Crystal; Symmetry; Case; Method; Result; measured
YAl2N3; P21/m; -; DFT (r2SCAN); "lattice constant a 5.658 Å; lattice constant b 3.047 Å; lattice constant c 7.517 Å"; -
MgO (magnesia); -; -; DFT-PBEsol; "lattice constant a 4.215 Å; density 3.576 g/cm³; mean distance to the nearest neighbour 2.107 Å; mean distance from Mg to its 6 nearest neighbours 2.107 Å"; a = 4.2 Å (fcc), density 3.6 g/cm³ (periclase, specific gravity)
AlBP2; R3m; -; DFT-PBEsol; "lattice constant a 3.503 Å; lattice constant c 17.84 Å; density 2.620 g/cm³; mean distance to the nearest neighbour 2.075 Å; shortest distance from B to its first shell of neighbours 1.965 Å; longest distance from B to its first shell of neighbours 2.111 Å"; -
InN (indium(III) nitride); -; pressurized to 1.5 GPa; DFT-PBEsol; "lattice constant a 3.526 Å; lattice constant c 5.695 Å; density 6.976 g/cm³; mean distance to the nearest neighbour 2.149 Å; shortest distance from N to its first shell of neighbours 2.149 Å; longest distance from N to its first shell of neighbours 2.158 Å"; "InN (P63mc) at ambient pressure: a = 3.545 Å (300 K); InN (wurtzite, P63mc) at ambient pressure: density 6810 kg/m³, or 6.81 g/cm³ (300 K)"
cubic cesium silver antimony chloride; -; biaxially strained by +2.4% in the (111) plane; DFT (r2SCAN); "lattice constant a 10.78 Å; density 3.761 g/cm³; mean distance to the nearest neighbour 2.885 Å; shortest distance from Ag to its first shell of neighbours 2.729 Å; longest distance from Ag to its first shell of neighbours 2.729 Å; strain normal to the (111) plane -2.495 %"; unstrained Cs2AgSbCl6 (Fm-3m): a = 10.701 Å (powder X-ray diffraction)
zircon-type lutetium orthovanadate; -; -; DFT-PBEsol; "lattice constant a 7.018 Å; lattice constant c 6.187 Å; density 6.319 g/cm³; mean distance to the nearest neighbour 1.798 Å; mean distance from Lu to its 8 nearest neighbours 2.318 Å"; a = 7.024, c = 6.232 Å (zircon type), density 6.266 g/cm³ (zircon-type, single crystal, 296 K, X-ray density, single-crystal X-ray diffraction)
tiemannite (mercuric selenide); -; -; DFT-PBEsol; "lattice constant a 6.146 Å; density 7.999 g/cm³; mean distance to the nearest neighbour 2.661 Å; mean distance from Hg to its 4 nearest neighbours 2.661 Å"; a = 6.08 Å, density 8.24 g/cm³ (zincblende, calculated from unit cell)
NbP (niobium phosphide); I41md; pressurized to 12 GPa; DFT-PBEsol; "lattice constant a 3.274 Å; lattice constant c 10.99 Å; density 6.986 g/cm³; mean distance to the nearest neighbour 2.473 Å; shortest distance from P to its first shell of neighbours 2.473 Å; longest distance from P to its first shell of neighbours 2.481 Å"; "NbP (tetragonal, I41md) at ambient pressure: density 6.5 g/cm³ (298 K); NbP (β, I41md) at ambient pressure: a = 3.34, c = 11.408 Å"
PbSn3O8; Cmmm; -; DFT-PBEsol; "lattice constant a 6.815 Å; lattice constant b 6.835 Å; lattice constant c 6.531 Å; density 7.547 g/cm³; mean distance to the nearest neighbour 2.078 Å; mean distance from Sn to its 6 nearest neighbours 2.076 Å"; -
AlAs (aluminum arsenide); -; pressurized to 2 GPa; DFT-PBEsol; "lattice constant a 5.632 Å; density 3.789 g/cm³; mean distance to the nearest neighbour 2.439 Å; shortest distance from As to its first shell of neighbours 2.439 Å; longest distance from As to its first shell of neighbours 2.439 Å; change in volume -2.581 %"; AlAs (zincblende, F-43m) at ambient pressure: a = 5.66 Å (291 K), density 3.74 g/cm³ (300 K)
WC-type tantalum mononitride; -; -; DFT-PBEsol; "lattice constant a 2.924 Å; lattice constant c 2.871 Å; density 15.23 g/cm³; mean distance to the nearest neighbour 2.216 Å; shortest distance from Ta to its first shell of neighbours 2.216 Å; longest distance from Ta to its first shell of neighbours 2.216 Å"; "a = 2.94, c = 2.89 Å (single crystal, single-crystal XRD); TaN (phase not stated): density 14.4 g/cm³"
full-Heusler LuPd2Sn; -; -; DFT-PBEsol; "lattice constant a 6.622 Å; density 11.59 g/cm³; mean distance to the nearest neighbour 2.867 Å"; a = 6.645 Å (diffraction)
wurtzite CdO; P63mc; -; DFT-PBEsol; "lattice constant a 3.638 Å; lattice constant c 5.686 Å"; -
half-Heusler ScPdSb; F-43m; pressurized to 1.5 GPa; DFT-PBEsol; "lattice constant a 6.267 Å; density 7.371 g/cm³; mean distance to the nearest neighbour 2.714 Å; shortest distance from Sc to its first shell of neighbours 2.714 Å; longest distance from Sc to its first shell of neighbours 2.714 Å; change in volume -1.285 %"; -
GaAl2N3; P3m1; -; DFT-PBEsol; "lattice constant a 3.125 Å; lattice constant c 7.654 Å; density 4.250 g/cm³; mean distance to the nearest neighbour 1.901 Å"; -
tetragonal yttrium oxychloride; -; -; DFT-PBE; "lattice constant a 3.909 Å; lattice constant c 6.756 Å; density 4.514 g/cm³; mean distance to the nearest neighbour 2.532 Å; mean distance from Cl to its 18 nearest neighbours 3.364 Å"; a = 3.895, c = 6.584 Å (powder X-ray diffraction)
Al2AsSb; P-4m2; biaxially strained by -0.75% in the (001) plane; DFT-PBEsol; "lattice constant a 4.153 Å; lattice constant c 5.962 Å; density 4.048 g/cm³; mean distance to the nearest neighbour 2.525 Å; shortest distance from As to its first shell of neighbours 2.493 Å; longest distance from As to its first shell of neighbours 2.493 Å"; -
CaC2 (calcium acetylide); I4/mmm; -; DFT-PBEsol; "lattice constant a 3.818 Å; lattice constant c 6.335 Å; density 2.305 g/cm³; mean distance to the nearest neighbour 1.687 Å; shortest distance from Ca to its first shell of neighbours 2.536 Å; longest distance from Ca to its first shell of neighbours 2.772 Å"; a = 3.88, c = 6.37 Å (CaC2 I, tI6), density 2.21 g/cm³ (tetragonal)
half-Heusler titanium cobalt antimonide; -; -; DFT-PBEsol; "lattice constant a 5.817 Å; density 7.711 g/cm³; mean distance to the nearest neighbour 2.519 Å; shortest distance from Sb to its first shell of neighbours 2.519 Å; longest distance from Sb to its first shell of neighbours 2.519 Å"; a = 5.882 Å (half-Heusler, MgAgAs type, ceramic, 300 K, X-ray powder diffraction with Ge standard)
Zr2Ni; I4/mcm; -; DFT-PBEsol; "lattice constant a 6.423 Å; lattice constant c 5.144 Å; density 7.546 g/cm³; mean distance to the nearest neighbour 2.675 Å"; a = 6.425, c = 5.299 Å (tetragonal, X-ray diffraction), density 7.234 g/cm³ (single crystal, 293 K)
HgGeSb2; R3m; silicon-on-antimony substitution (SiSb) (next to 3 Ge and 1 Hg), substituted fraction x = 1/14; DFT-PBEsol; "lattice constant a 4.409 Å; lattice constant c 21.91 Å; mean distance from the doped site to its 4 nearest neighbours 2.487 Å; change in volume per atom -2.736 %"; -
Ti4InAlC2; P-6m2; biaxially strained by +3% in the (0001) plane; DFT-PBEsol; "lattice constant a 3.167 Å; lattice constant c 13.65 Å; density 5.005 g/cm³; mean distance to the nearest neighbour 2.335 Å; shortest distance from C to its first shell of neighbours 2.125 Å; longest distance from C to its first shell of neighbours 2.140 Å"; -
TiW2; P-3m1; -; DFT-PBEsol; "lattice constant a 4.436 Å; lattice constant c 2.746 Å; density 14.74 g/cm³; mean distance to the nearest neighbour 2.707 Å"; -
rock-salt lithium iodide; -; -; DFT-PBEsol; "lattice constant a 5.902 Å; density 4.324 g/cm³; mean distance to the nearest neighbour 2.951 Å; mean distance from Li to its 6 nearest neighbours 2.951 Å"; a = 6 Å (rock salt, X-ray diffraction), density 4.06 g/cm³ (activated scintillator)
hexagonal close-packed lutetium; -; biaxially strained by +2% in the (0001) plane; DFT-PBEsol; "lattice constant a 3.515 Å; lattice constant c 5.304 Å; density 10.24 g/cm³; mean distance to the nearest neighbour 3.339 Å; shortest distance from Lu to its first shell of neighbours 3.339 Å; longest distance from Lu to its first shell of neighbours 3.515 Å"; "unstrained Lu (hcp, P63/mmc): a = 3.5, c = 5.56 Å (298 K); unstrained Lu (hexagonal, P63/mmc): density 9.842 g/cm³"
Mg2Hg2Se3Te; P3m1; Sb substituting for Te, 1 in 4; DFT-PBE; "lattice constant a 4.406 Å; lattice constant c 14.53 Å; mean distance from the doped site to its 4 nearest neighbours 2.795 Å; change in volume per atom 0.001 %"; -
AlF3; Cmcm; -; DFT-PBEsol; "lattice constant a 6.982 Å; lattice constant b 12.04 Å; lattice constant c 7.158 Å"; a = 6.931, b = 12.002, c = 7.134 Å (diffraction, on the paper's own axes)
CaZn2P2; P-3m1; -2% axial strain in the [0001] direction; DFT-PBEsol; "lattice constant a 4.002 Å; lattice constant c 6.598 Å; density 4.225 g/cm³; mean distance to the nearest neighbour 2.505 Å; shortest distance from P to its first shell of neighbours 2.413 Å; longest distance from P to its first shell of neighbours 2.477 Å"; unstrained CaZn2P2 (CaAl2Si2 type, P-3m1): a = 4.038, c = 6.836 Å (X-ray diffraction)
MgPbSnSe3; P3m1; -; DFT-PBEsol; "lattice constant a 4.133 Å; lattice constant c 10.21 Å; density 6.459 g/cm³; mean distance to the nearest neighbour 2.882 Å"; -
B2 ScAu; -; -; DFT-PBEsol; "lattice constant a 3.357 Å; density 10.61 g/cm³; mean distance to the nearest neighbour 2.908 Å"; a = 3.369 Å (experimental lattice constant quoted from earlier work)
WMoSi4; Fddd; -; DFT-PBEsol; "lattice constant a 6.395 Å; lattice constant b 6.400 Å; lattice constant c 15.64 Å"; -
PtS (platinum monosulfide); P42/mmc; pressurized to 4 GPa; DFT (r2SCAN); "lattice constant a 3.449 Å; lattice constant c 6.108 Å; density 10.38 g/cm³; mean distance to the nearest neighbour 2.303 Å; shortest distance from Pt to its first shell of neighbours 2.303 Å; longest distance from Pt to its first shell of neighbours 2.303 Å"; "PtS (P42/mmc) at ambient pressure: density 10.25 g/cm³; PtS (cooperite, tetragonal, P42/mmc) at ambient pressure: a = 3.47, c = 6.11 Å"